Simulation summary

[r²SCAN] Pd2Y [Cmcm]: E_hull = 68 meV per atom, cohesive energy = 4.95 eV per atom, DOS at the Fermi level = 0.37 per eV per atom, bare Sommerfeld coefficient = 2.64 mJ/(mol K²), ρ = 8.90 g/cc
[r²SCAN] Ga3Pt4La2 [Cmce]: E_hull = 46 meV per atom, cohesive energy = 5.39 eV per atom, DOS at the Fermi level = 0.50 per eV per atom, bare Sommerfeld coefficient = 10.53 mJ/(mol K²), ρ = 12.23 g/cc, formation energy with SOC = -1.024 eV per atom
[r²SCAN] Pt2Rh6Co [C2/m]: E_hull = 40 meV per atom, cohesive energy = 5.43 eV per atom, DOS at the Fermi level = 1.20 per eV per atom, bare Sommerfeld coefficient = 25.56 mJ/(mol K²), ρ = 14.2 g/cc, formation energy with SOC = -0.011 eV per atom
[r²SCAN] VNi3Se3S [R3m]: E_hull = 18 meV per atom, cohesive energy = 4.22 eV per atom, DOS at the Fermi level = 0.35 per eV per atom, bare Sommerfeld coefficient = 6.56 mJ/(mol K²), ρ = 5.28 g/cc
[r²SCAN] Pd2SrP2 [I4/mmm]: vibrational entropy S_vib at T = 50 K = 23.0 J/(mol K), vibrational entropy S_vib at T = 100 K = 66.5 J/(mol K), vibrational entropy S_vib at T = 200 K = 133.5 J/(mol K), vibrational entropy S_vib at T = 298 K = 178.5 J/(mol K), vibrational entropy S_vib at T = 600 K = 263.0 J/(mol K), vibrational entropy S_vib at T = 1000 K = 326.0 J/(mol K)
[PET-OMAD-S (machine-learned potential)] MgBa [Pm-3m]: orientation-averaged linear thermal expansion coefficient α_L(300 K) = 20.09 ppm/K, Grüneisen constant γ at 300 K = 0.955, heat capacity at 300 K under constant pressure = 49.78 J/(mol K), entropy S at T = 298.15 K = 98.10 J/(mol K)
[r2SCAN+rVV10] amorphous C83H17 at 1.867 g/cm³ (remark: a learned potential made the glass): vibrational entropy (300 K) = 0.696 k_B per atom, energy of zero-point motion = 187 meV per atom
[r²SCAN] ZrY2S5 [Pnma]: vibrational entropy S_vib at T = 50 K = 15.2 J/(mol K), vibrational entropy S_vib at T = 100 K = 61.6 J/(mol K), vibrational entropy S_vib at T = 200 K = 156.0 J/(mol K), vibrational entropy S_vib at T = 298 K = 224.8 J/(mol K), vibrational entropy S_vib at T = 600 K = 357.6 J/(mol K), vibrational entropy S_vib at T = 1000 K = 458.4 J/(mol K)
[r2SCAN+U] SnVO4 [I41md]: C_v(50 K) = 11.4 J/(mol K), C_v(100 K) = 39.0 J/(mol K), C_v(200 K) = 84.6 J/(mol K), C_v(298 K) = 110.4 J/(mol K), C_v(600 K) = 137.4 J/(mol K), C_v(1000 K) = 145.2 J/(mol K)
[r²SCAN] AlNi2 [Pnma]: E_hull = 16 meV per atom, cohesive energy = 4.80 eV per atom, DOS at the Fermi level = 0.62 per eV per atom, bare Sommerfeld coefficient = 4.41 mJ/(mol K²), ρ = 7.12 g/cc
[r2SCAN+U] RuCoLaO6 [P312]: E_hull = 39 meV per atom, DOS at the Fermi level = 0.42 per eV per atom, bare Sommerfeld coefficient = 8.82 mJ/(mol K²), ρ = 5.81 g/cc
[Eliashberg theory (on r2SCAN's linear response, with PBEsol's spin-orbit correction)] CdI2-type iridium ditelluride, spin-orbit: if heavy: T_c from the isotropic Eliashberg equations using r2SCAN with any SOC correction applied = 4.4 K, T_c (anisotropic Eliashberg, r2SCAN, any SOC correction included) = 4.5 K, electron-phonon coupling strength from r²SCAN with any correction for spin-orbit interaction = 0.83, Allen-Dynes logarithmic average frequency ω_ln (r2SCAN, any SOC correction included) = 10.0 meV, γ (r2SCAN, with SOC correction if any) = 8.25 mJ/(mol K²), London magnetic penetration depth of the defect-free crystal (r2SCAN plus any SOC correction) = 63 nm [measured: IrTe2 (C2/m): Sommerfeld coefficient 1.8 mJ/(mol K²) (at low temperatures, from the heat capacity, on a polycrystal)]
[PBEsol+DMFT] MoAs [P-6m2]: Sommerfeld parameter γ = 2.380 mJ/(mol K²)
[r²SCAN] metavariscite-type InPO4·2H2O: C_v(50 K) = 26 J/(mol K), C_v(100 K) = 66 J/(mol K), C_v(200 K) = 122 J/(mol K), C_v(298 K) = 162 J/(mol K), C_v(600 K) = 222 J/(mol K), C_v(1000 K) = 253 J/(mol K)
[r2SCAN+rVV10] amorphous Al78Ta14Zr8 oxide (remark: a learned potential made the glass): vibrational entropy (300 K) = 1.77 k_B per atom, energy of zero-point motion = 85.9 meV per atom
[r²SCAN] ZnCaSbF [P4/nmm]: vibrational entropy S_vib at T = 50 K = 18.4 J/(mol K), vibrational entropy S_vib at T = 100 K = 52.4 J/(mol K), vibrational entropy S_vib at T = 200 K = 107.2 J/(mol K), vibrational entropy S_vib at T = 298 K = 143.6 J/(mol K), vibrational entropy S_vib at T = 600 K = 211.6 J/(mol K), vibrational entropy S_vib at T = 1000 K = 262.0 J/(mol K)
[r2SCAN+U+rVV10] CrCoI6 [C2/c]: E_hull = 72 meV per atom, DOS at the Fermi level = 0.86 per eV per atom, bare Sommerfeld coefficient = 16.32 mJ/(mol K²), ρ = 5.41 g/cc, formation energy with SOC = -0.321 eV per atom
[r2SCAN+rVV10] MoWTeSe3 [P-6m2]: C_v(50 K) = 35.4 J/(mol K), C_v(100 K) = 86.4 J/(mol K), C_v(200 K) = 127.8 J/(mol K), C_v(298 K) = 139.2 J/(mol K), C_v(600 K) = 147.0 J/(mol K), C_v(1000 K) = 148.8 J/(mol K)
[r²SCAN] CaNb3O6 [Immm]: Cp at 300 K = 198 J/(mol K), gravimetric heat capacity (T = 300 K) = 0.478 J/(g K), electronic part of the specific heat = 1 J/(mol K)
[r²SCAN] CaYPt2Ga2 [P-3m1]: E_hull = 43 meV per atom, cohesive energy = 4.93 eV per atom, DOS at the Fermi level = 0.55 per eV per atom, bare Sommerfeld coefficient = 7.80 mJ/(mol K²), ρ = 8.84 g/cc, formation energy with SOC = -1.037 eV per atom
[PBEsol+DMFT] SnMo2CGe2 [I-4m2]: Sommerfeld parameter γ = 9.024 mJ/(mol K²)
[r²SCAN] TiPt5Be4 [P4/mmm]: E_hull = 0.0 meV per atom, cohesive energy = 5.67 eV per atom, DOS at the Fermi level = 0.22 per eV per atom, bare Sommerfeld coefficient = 5.1 mJ/(mol K²), ρ = 14.54 g/cc, formation energy with SOC = -0.827 eV per atom
[r²SCAN] GaMo2C MAX phase: C_v(50 K) = 18.4 J/(mol K), C_v(100 K) = 47.6 J/(mol K), C_v(200 K) = 72.8 J/(mol K), C_v(298 K) = 84.0 J/(mol K), C_v(600 K) = 94.8 J/(mol K), C_v(1000 K) = 98.0 J/(mol K)
[PBEsol+DMFT] α-dititanium trioxide (Ti2O3): Sommerfeld parameter γ = 7.385 mJ/(mol K²)